Q: What unit cell volume has been measured for MnSb2O4 (PbPb2O4 type, P42/mbc, 28 atoms per cell)?
A: 453.8 Å³, or 16.21 Å³ per atom.

Q: What unit cell volume has been measured for KCoSO4F (Pna21, 64 atoms per cell, 295 K, diffraction)?
A: 908.8 Å³, or 14.20 Å³ per atom.

Q: What unit cell volume has been measured for VBr3 (rhombohedral BiI3 type, R-3, hexagonal axes, Z = 6, single crystal, 300 K, hexagonal setting, single-crystal neutron diffraction)?
A: 650.5 Å³, or 27.10 Å³ per atom.

Task: give the experimental result for CaGa2 (AlB2 type, P6/mmm, 3 atoms per cell).
Answer: unit cell volume 69.34 Å³, or 23.11 Å³ per atom

Q: What unit cell volume has been measured for C10H10CdCl4N2 (C2/c, 108 atoms per cell, 173 K, diffraction)?
A: 1267 Å³, or 11.73 Å³ per atom.

Task: give the experimental result for BiIO4 (Pca21, 24 atoms per cell, 296 K, diffraction).
Answer: unit cell volume 359 Å³, or 14.96 Å³ per atom

Task: give the experimental result for Ca2SnGe2 (P4/mbm, 10 atoms per cell, diffraction structure refinement).
Answer: unit cell volume 249.7 Å³, or 24.97 Å³ per atom

Task: give the experimental result for C5H3O3NS (Pna21, Z = 4, 100 K, diffraction).
Answer: unit cell volume 613.8 Å³, or 11.80 Å³ per atom

Task: give the experimental result for HgH4C5S2N3 (C2/c, Z = 8, 100 K, diffraction).
Answer: unit cell volume 1702 Å³, or 14.19 Å³ per atom

Q: What unit cell volume has been measured for Ce2W3O12 (C2/c, Z = 4, diffraction)?
A: 1000 Å³, or 14.71 Å³ per atom.

Q: What unit cell volume has been measured for BaDy2CoO5 (Immm, 18 atoms per cell, diffraction structure determination)?
A: 250.7 Å³, or 13.93 Å³ per atom.

Q: What unit cell volume has been measured for Zr4Pt2N (Fd-3m, Z = 16, powder, X-ray diffraction)?
A: 1920 Å³, or 17.15 Å³ per atom.

Task: give the experimental result for CaBr2(H2O)6 (P321, 21 atoms per cell, single crystal, X-ray diffraction).
Answer: unit cell volume 231.8 Å³, or 11.04 Å³ per atom

Q: What unit cell volume has been measured for C8H9 (C2/c, Z = 8, 293 K, diffraction)?
A: 1248 Å³, or 9.17 Å³ per atom.

Q: What unit cell volume has been measured for BiK3 (Na3As type, P63/mmc, 8 atoms per cell)?
A: 361.5 Å³, or 45.19 Å³ per atom.

Task: give the experimental result for MgB2 (hexagonal, P6/mmm, 3 atoms per cell).
Answer: unit cell volume 29.04 Å³, or 9.68 Å³ per atom

Q: What unit cell volume has been measured for PrBPt3 (P4mm, 5 atoms per cell, diffraction)?
A: 80.77 Å³, or 16.15 Å³ per atom.

Task: give the experimental result for AlTlF4 (P4/mmm, 6 atoms per cell, diffraction).
Answer: unit cell volume 83.24 Å³, or 13.87 Å³ per atom

Task: give the experimental result for AgMn2O4 (Fd-3m, Z = 8).
Answer: unit cell volume 647.2 Å³, or 11.56 Å³ per atom

Q: What unit cell volume has been measured for Li6NBr3 (Fm-3m, 40 atoms per cell, powder X-ray diffraction)?
A: 711.6 Å³, or 17.79 Å³ per atom.

Q: What unit cell volume has been measured for U2O2Te (tetragonal, I4/mmm, Z = 2)?
A: 196 Å³, or 19.60 Å³ per atom.

Task: give the experimental result for NaFeO2 (α, R-3m, hexagonal axes, Z = 3).
Answer: unit cell volume 127.9 Å³, or 10.66 Å³ per atom

Q: What unit cell volume has been measured for ZrMo2 (Fd-3m, Z = 8, diffraction)?
A: 436.8 Å³, or 18.20 Å³ per atom.

Task: give the experimental result for BH5O2F4 (P21/c, 48 atoms per cell, diffraction).
Answer: unit cell volume 451.8 Å³, or 9.41 Å³ per atom

Q: What unit cell volume has been measured for PrCo2B2C (I4/mmm, Z = 2, 298 K)?
A: 135.3 Å³, or 11.28 Å³ per atom.

Task: give the experimental result for InI3 (R-3, hexagonal axes, 24 atoms per cell, 300 K, powder XRD).
Answer: unit cell volume 923.5 Å³, or 38.48 Å³ per atom

Q: What unit cell volume has been measured for ZrRh (Pm-3m, Z = 1, diffraction)?
A: 35.77 Å³, or 17.89 Å³ per atom.

Q: What unit cell volume has been measured for KInS2 (TlSe type, I4/mcm, 16 atoms per cell, 298 K)?
A: 402.7 Å³, or 25.17 Å³ per atom.

Q: What unit cell volume has been measured for Ir3Zr (L1_2, Pm-3m, Z = 1)?
A: 61.16 Å³, or 15.29 Å³ per atom.

Q: What unit cell volume has been measured for CoH9C4NO6 (Pnma, Z = 4, 300 K, diffraction)?
A: 798.1 Å³, or 9.50 Å³ per atom.

Q: What unit cell volume has been measured for H5C6SN3 (Pccn, Z = 8, 293 K, diffraction)?
A: 1350 Å³, or 11.25 Å³ per atom.

Task: give the experimental result for MgP2H16O10 (P42/nmc, 58 atoms per cell, 295 K, diffraction).
Answer: unit cell volume 545.3 Å³, or 9.40 Å³ per atom